Calculated properties

At the r²SCAN shifted to the HSE06 gap level, Ca1 Ga3 La1 S7 in P21 shows a zero-frequency electronic refractive index of 2.27, an electronic dielectric constant of 5.16, a real refractive index (589 nm) of 2.37, a zero-frequency electronic birefringence Δn(0) of 0.071, a Δn(589 nm) of 0.082 and an Abbe number of 18. According to r²SCAN+U shifted to the HSE06 gap, Mn3(BO3)2 in Pnnm has a refractive index na at 589 nm of 1.83, a nb(589 nm) of 1.81 and a refractive index n in the crystallographic c direction at λ = 589 nm of 1.81. In the lab, it shows a refractive index of 1.794 (jimboite, at 589 nm, middle principal value) and a refractive index of 1.792 (at 589 nm, least principal value). According to DFT (r2SCAN), Ag1 Au5 Zn2 in Pbam has a free-carrier plasma frequency of 6.94 eV, a Fermi velocity vF (rms) of 10.3 ×10⁵ m/s, a ρλ of 11.0 ×10⁻¹⁶ Ω m², a ħω_p,min of 6.81 eV, an ωp,max of 7.17 eV and a ρλ product along the best axis of 10.5 ×10⁻¹⁶ Ω m². At the DFT (r2SCAN) level, Ga1 Ni9 Sn2 in P4/mmm shows a formation energy from the elements of -0.17 eV/atom. According to DFT (r2SCAN), K5 O6 Pu1 in C2/m has a distance to the convex hull of 0.0 meV atom⁻¹, an atomisation energy per atom of 4.16 eV/atom, a density of 4.16 g/cc and an energy of formation including the spin-orbit interaction of -2.167 eV/atom. At the DFT (r2SCAN) level, C1 Pt1 V2 in R3m shows a frequency of the lowest Γ-point optical mode (negative values denote imaginary frequencies) of 115.5 cm-1. At the DFT (r2SCAN) level, Sc2HfRh5Si2 in P4/mbm shows a (ρλ)_max (worst transport axis) of 69.6 ×10⁻¹⁶ Ω m². According to Eliashberg theory (on r²SCAN's linear response, with PBEsol's spin-orbit correction), HfTaSe in P4/nmm (spin-orbit: if heavy) has a clean-limit coherence length (r2SCAN, with any SOC correction) of 49 nm and a product λ⟨ω²⟩ of EPC constant and mean square phonon frequency in r2SCAN, with any SOC correction of 178 meV². At the DFT (r2SCAN) level, Ra2AgIO6 in Fm-3m shows a principal EFG component Vzz at the Ag site of 0.00 ×10²¹ V/m², a principal EFG component Vzz at the Ra site of 0.00 ×10²¹ V/m², a principal EFG component Vzz at the I site of 0.00 ×10²¹ V/m², a principal EFG component Vzz at the O site of 15.0 ×10²¹ V/m², a η of the EFG at O of 0.00 and a magnitude of CQ(O) of 9.26 MHz. At the DFT (r2SCAN) level, Ga2 Rh1 Ti3 in P4/mmm shows a formation energy from the elements of -0.59 eV/atom. According to DFT (r2SCAN), Er2SiO4Se in Pbcm (remark: without LO-TO splitting) has a highest optical phonon frequency at Γ of 983 cm-1. According to r²SCAN+rVV10 with HSE06 band edges, R-3c LaCuO3(01-12) on P63/mmc MoSe2(0001) (remark: this method failed a lab check: a barrier's change between two metals on one substrate) has an n-type barrier height of 0.63 eV and a p-type barrier height of 0.77 eV. According to DFT (r2SCAN), Ag5 Zn3 in P4/mmm has a mean Bader atomic volume of silver of 17.6 Å3 and a mean Bader atomic volume of zinc of 13.3 Å3. At the r²SCAN+rVV10 level, rhombohedral Bi (01-12)/rhombohedral AgInO2 (01-12) (remark: this method failed a lab check: work of separation) shows a work of separation (WoS) of 0.70 J m-2. At the DD-r²SCANH level, MgTiIrGa in F-43m (-1% uniaxial strain along [111]) shows a calculated smallest direct gap of 1.614 eV. According to DFT (r2SCAN), K3Na2OsO6 in C2/m has an abs(m_spin) on Os (SOC) of 0.37 Bohr magnetons.